Calculated properties

LiNiRuO4 (space group Imma, orthorhombic) / r²SCAN+U / largest local moment 1.55 μ_B / spontaneous magnetization 0.16 T / abs(P(E_F)) 100 % / energy of the lowest non-ferromagnetic order relative to the ferromagnetic state -116 meV per magnetic atom
CaFeO(AsO4) (space group P212121, orthorhombic) / r²SCAN+U / largest local moment 3.83 μ_B / spontaneous magnetization 0.00 T / energy of the lowest non-ferromagnetic order relative to the ferromagnetic state -82 meV per magnetic atom
ZrMnSi2 (space group Immm, orthorhombic) / PBEsol / largest local moment 1.41 μ_B / spontaneous magnetization 0.00 T / abs(P(E_F)) 0.00 % / energy of the lowest non-ferromagnetic order relative to the ferromagnetic state -8 meV per magnetic atom
LiCo4Mn5Si10N20 (space group I-4, tetragonal) / r2SCAN / largest local moment 3.68 μ_B / spontaneous magnetization 0.34 T / abs(P(E_F)) 100 % / energy of the lowest non-ferromagnetic order relative to the ferromagnetic state -270 meV per magnetic atom
Fe3(PO4)(OH)6·3H2O (space group R3m, rhombohedral) / r²SCAN+U+rVV10 (remark: the magnetic order is undecided) / largest local moment 4.03 μ_B / spontaneous magnetization 0.23 T / energy of the lowest non-ferromagnetic order relative to the ferromagnetic state -88 meV per magnetic atom
Fe5CoGe6 (space group P2/m, monoclinic) / r2SCAN / largest local moment 2.39 μ_B / spontaneous magnetization 0.00 T / abs(P(E_F)) 0.00 % / energy of the lowest non-ferromagnetic order relative to the ferromagnetic state -29 meV per magnetic atom
CaCu3O4 (space group Pm-3n) / r²SCAN+U / largest local moment 0.59 μ_B / spontaneous magnetization 0.00 T / energy of the lowest non-ferromagnetic order relative to the ferromagnetic state -74 meV per magnetic atom
CaCuO2 (space group I41/amd, tetragonal) / r²SCAN+U / largest local moment 0.66 μ_B / spontaneous magnetization 0.00 T / energy of the lowest non-ferromagnetic order relative to the ferromagnetic state -2.5 meV per magnetic atom; vs experiment: CaCuO2 (P4/mmm): ordered moment 0.51 μB (for Cu)
ilmenite-type MgMnO3 / r²SCAN+U / largest local moment 2.64 μ_B / spontaneous magnetization 0.72 T / energy of the lowest non-ferromagnetic order relative to the ferromagnetic state 2 meV per magnetic atom; vs experiment: ordered moment 2.527 μB (for Mn, 3 K, powder neutron diffraction)
Mn2Ti3N5 (space group P4/nmm, tetragonal) / r2SCAN (remark: the magnetic order is undecided) / largest local moment 3.42 μ_B / spontaneous magnetization 0.27 T / abs(P(E_F)) 10 % / energy of the lowest non-ferromagnetic order relative to the ferromagnetic state -129 meV per magnetic atom
CaCu2Sc2O6 (space group I4/mmm) / r²SCAN+U / largest local moment 0.59 μ_B / spontaneous magnetization 0.00 T / energy of the lowest non-ferromagnetic order relative to the ferromagnetic state -189 meV per magnetic atom
GdGaSn2 (space group P4/mmm, tetragonal) / r2SCAN / largest local moment 7.13 μ_B / spontaneous magnetization 0.00 T / abs(P(E_F)) 0.00 % / energy of the lowest non-ferromagnetic order relative to the ferromagnetic state -24 meV per magnetic atom
Heusler Co2FeSn / r2SCAN / largest local moment 3.19 μ_B / spontaneous magnetization 1.32 T / abs(P(E_F)) 100 % / energy of the lowest non-ferromagnetic order relative to the ferromagnetic state 152 meV per magnetic atom; vs experiment: Co2FeSn (Fm-3m): saturation moment per atom 1.295 μB (film, 5 K, magnetometry)
Ti2NbO3 (space group P-62m) / r²SCAN+U / largest local moment 0.76 μ_B / spontaneous magnetization 0.00 T / abs(P(E_F)) 0.00 % / energy of the lowest non-ferromagnetic order relative to the ferromagnetic state -107 meV per magnetic atom
ZrMn3Si8B48 (space group Pm, monoclinic) / r2SCAN (remark: the magnetic order is undecided) / largest local moment 3.96 μ_B / spontaneous magnetization 0.06 T / abs(P(E_F)) 86 % / energy of the lowest non-ferromagnetic order relative to the ferromagnetic state -5 meV per magnetic atom
LiV8O14 (space group Pm, monoclinic) / r2SCAN (remark: the magnetic order is undecided) / largest local moment 1.02 μ_B / spontaneous magnetization 0.10 T / abs(P(E_F)) 74 %
Mn3Al (space group Fm-3m, cubic) / r2SCAN / largest local moment 3.74 μ_B / spontaneous magnetization 0.74 T / abs(P(E_F)) 8 % / energy of the lowest non-ferromagnetic order relative to the ferromagnetic state -128 meV per magnetic atom
LiFe6Ge6 (space group Immm) / r2SCAN / largest local moment 2.40 μ_B / spontaneous magnetization 0.00 T / abs(P(E_F)) 0.00 % / energy of the lowest non-ferromagnetic order relative to the ferromagnetic state -37.5 meV per magnetic atom
FeAlSb (space group P3m1) / r²SCAN+rVV10 (remark: the magnetic order is undecided) / largest local moment 2.94 μ_B / spontaneous magnetization 0.45 T / abs(P(E_F)) 9 % / energy of the lowest non-ferromagnetic order relative to the ferromagnetic state 0.0 meV per magnetic atom
Sr4Mg4HgCo3(PO4)8 (space group P1, triclinic) / r²SCANh (remark: the magnetic order is undecided) / largest local moment 2.61 μ_B / spontaneous magnetization 0.06 T / energy of the lowest non-ferromagnetic order relative to the ferromagnetic state -1 meV per magnetic atom
MnFe6In4AlO18 (space group Pnnm, orthorhombic) / r²SCAN+U+rVV10 (remark: the magnetic order is undecided) / largest local moment 3.82 μ_B / spontaneous magnetization 0.00 T / energy of the lowest non-ferromagnetic order relative to the ferromagnetic state -205 meV per magnetic atom
FeIr (space group Pm-3m, cubic) / r2SCAN / largest local moment 3.35 μ_B / spontaneous magnetization 0.00 T / abs(P(E_F)) 0.00 % / energy of the lowest non-ferromagnetic order relative to the ferromagnetic state -137.8 meV per magnetic atom
BaZrNbSe5 (space group P1, triclinic) / r2SCAN / largest local moment 0.87 μ_B / energy of the lowest non-ferromagnetic order relative to the ferromagnetic state -61 meV per magnetic atom
In2N (space group P-3m1, trigonal) / r2SCAN (remark: the magnetic order is undecided) / largest local moment 0.45 μ_B / spontaneous magnetization 0.00 T / abs(P(E_F)) 0.00 % / energy of the lowest non-ferromagnetic order relative to the ferromagnetic state -1 meV per magnetic atom
Si24O48(O2) (space group P4/mmm, tetragonal) / r2SCAN (remark: the magnetic order is undecided) / largest local moment 0.57 μ_B / spontaneous magnetization 0.01 T / energy of the lowest non-ferromagnetic order relative to the ferromagnetic state 0.0 meV per magnetic atom
Sc6SbSe4 (space group Cmcm, orthorhombic) / r2SCAN (remark: the magnetic order is undecided) / largest local moment 0.09 μ_B / spontaneous magnetization 0.03 T / abs(P(E_F)) 6 % / energy of the lowest non-ferromagnetic order relative to the ferromagnetic state 1 meV per magnetic atom
LaTi(BO3)2 (space group P-1, triclinic) / r²SCAN+U (remark: the magnetic order is undecided) / largest local moment 0.72 μ_B / spontaneous magnetization 0.10 T / energy of the lowest non-ferromagnetic order relative to the ferromagnetic state 0.0 meV per magnetic atom
FeCr2O4 (space group I41/amd) / r²SCAN+U / largest local moment 3.32 μ_B / spontaneous magnetization 0.31 T / energy of the lowest non-ferromagnetic order relative to the ferromagnetic state -38 meV per magnetic atom; vs experiment: FeCr2O4 (phase not stated): saturation moment per atom 0.12 μB (4.2 K, measured at 10 kOe)
NiMn2S4 (space group Fd-3m, cubic) / r2SCAN / largest local moment 3.57 μ_B / spontaneous magnetization 0.59 T / abs(P(E_F)) 100 % / energy of the lowest non-ferromagnetic order relative to the ferromagnetic state 67 meV per magnetic atom
FeAlRh2O6 (space group R3, rhombohedral) / r²SCAN+U / largest local moment 3.90 μ_B / spontaneous magnetization 0.00 T / energy of the lowest non-ferromagnetic order relative to the ferromagnetic state -2 meV per magnetic atom
W4FeB4 (space group Immm, orthorhombic) / r2SCAN / largest local moment 2.50 μ_B / spontaneous magnetization 0.00 T / abs(P(E_F)) 0.00 % / energy of the lowest non-ferromagnetic order relative to the ferromagnetic state -24 meV per magnetic atom
NaNb2O4 (space group Pbcm, orthorhombic) / r2SCAN (remark: the magnetic order is undecided) / largest local moment 0.20 μ_B / spontaneous magnetization 0.06 T / abs(P(E_F)) 8 %